Mn2Sn (P4/nmm) | DFT-PBEsol (remark: doubtful) | volume 15 Å³/atom [measured: Mn2Sn (P63/mmc): volume 15.48 Å³/atom (diffraction)]
La4Au5Ge2 (P2/m) | DFT-r2SCAN | volume 25 Å³/atom
MgPt2In (P4/mmm) | DFT-HSE06 | volume 16 Å³/atom
Cu3GeO5 (P2/m) | DFT-r2SCAN | volume 10 Å³/atom
Y6As5Te (C2/m) | r2SCAN+rVV10 | volume 25 Å³/atom
Cu3AsO6 (P-1) | DFT-r2SCAN | volume 10 Å³/atom
AgNb3F18 (P-1), without spin polarization | r2SCAN+rVV10 | volume 14 Å³/atom
Cs2U2O5F2 (C2/m) | r2SCAN+U | volume 21 Å³/atom